r²SCAN+rVV10 predicts that InAsSe3S in P1 has a B/G ratio of 1.93, a v_l of 2.90 km s⁻¹, a transverse wave speed c_T of 1.60 km s⁻¹, a Debye sound velocity v_D of 1.79 km s⁻¹, a θ_Debye of 176 K and a minimum lattice thermal conductivity of 0.37 W m⁻¹ K⁻¹.
DFT (r2SCAN) gives monoclinic CaCuGeO4·H2O in P21/c a pressure coefficient of the band gap dE_g/dP of 10.5 meV/GPa, a computed volume deformation potential of the band gap a_V of -0.88 eV, a computed a_V (lowest direct gap) of -1.26 eV, a d ln M/d ln V of -0.05 and a bulk modulus of elasticity of 83.8 GPa.
DFT (r2SCAN) predicts that orthorhombic BaAgIn2 in Cmcm has a 400–700 nm absorption cross section per volume of a sphere in water in the small-particle limit of 16 μm²/μm³ and a 700–1350 nm absorption cross section per volume of a sphere in water in the small-particle limit of 6.7 μm²/μm³.
r²SCAN+rVV10 shifted to the HSE06 gap predicts that RbBaNbS4 in P21/m has a direct optical absorption onset E_onset at 1 μm⁻¹ of 3.44 eV, a computed E_onset − E_g of 0.27 eV, a direct optical absorption onset E_onset at 10 μm⁻¹ of 3.58 eV, an α_direct at λ = 589 nm of 0.00 per μm and a limiting efficiency of a 0.5-micrometre-thick solar cell based on the direct absorption spectrum of 1.5 %.
PET-OMat-S (machine-learned potential) gives Hg3S2Se in P-4m2 a single-crystal elastic constant C44 of 24.67 GPa, a Poisson's ratio ν_H in the Hill approximation of 0.341, a v_L (polycrystal) of 3.044 km s⁻¹, a polycrystalline shear wave velocity of 1.496 km s⁻¹ and a Debye temperature from elastic wave velocities of 164.2 K.
r²SCAN+SOC gives neutral antimony on the gallium site in tetragonal Ni5Ga2Sb in I4/mmm (32-atom host supercell) an electronic density of states near the Fermi level (within about 0.4 eV) of 0.509 states/eV per atom.
DFT-PBEsol gives hexagonal PbTaSe2 in P-6m2 a speed of sound for longitudinal waves of 3.21 km s⁻¹, a S-wave velocity V_S of 1.54 km s⁻¹ and a θ_Debye of 157 K. Experimentally, it has a Debye temperature of 145 K (single crystal, calorimetric, low-temperature heat capacity).
r²SCAN+rVV10 predicts that tetragonal TiSb2(110) deposited on orthorhombic AlGaN2(100) [wurtzite (11-20)] (remark: this method failed a lab check: work of separation) has a W_sep of 1.68 J m-2.
DFT (r2SCAN) gives cubic HfTiCoRh in F-43m a magnetic moment per atom of 0.43 Bohr magnetons per atom.
r²SCAN with HSE06 band edges gives Si on Mg's site in clinoenstatite (MgSiO3) in P21/c (site 4e at 0.24 0.01 0.46, in the growth that favours it most) (remark: further charges may be stable) a formation energy with the Fermi level at midgap of 1.79 eV.
DFT (r2SCAN) gives Ta4AlC2As in P-6m2 an electronic density of states at the Fermi level N(E_F) of 0.32 per eV per atom.
DFT-PBEsol predicts that TaCu in Pm-3m has an electronic density of states near the Fermi level (within about 0.2 eV) of 0.484 states/eV per atom, a shear modulus (VRH average) of 39.18 GPa, a Hill-averaged Young's modulus of 110.5 GPa, a single-crystal elastic constant C11 of 224.6 GPa, a single-crystal elastic constant C12 of 195.8 GPa and a single-crystal elastic constant C44 of 74.47 GPa.
DFT (r2SCAN) gives orthorhombic CuInSnSe4 in Imma a volume of 24.2 Å^3/atom.
hybrid DFT (HSE06) gives a mercury self-interstitial in cubic ordered Mg0.25Hg0.75Te in P-43m (remark: further charges may be stable) a (+/2+) CTL above the VBM of 0.75 eV, a (+/2+) CTL below the CBM of 0.01 eV, a (0/+) CTL above the VBM of 0.77 eV and a (0/+) CTL below the CBM of 0.00 eV.
DFT (r2SCAN) gives tetragonal La2Rh4CuP3 in P-4m2 an absorptive part of the interband relative permittivity at 0.5 eV of 33, an absorptive part of the interband relative permittivity at 0.75 eV of 31, an absorptive part of the interband relative permittivity at 1 eV of 32, an absorptive part of the interband relative permittivity at 1.25 eV of 27, an absorptive part of the interband relative permittivity at 1.5 eV of 21 and an absorptive part of the interband relative permittivity at 2 eV of 19.
DFT (r2SCAN) predicts that monoclinic Fe15NiP64 in C2 has a D_calc of 4.22 g/cc, an energy relative to competing phases of 39 meV per atom and a cohesion energy of 3.95 eV per atom.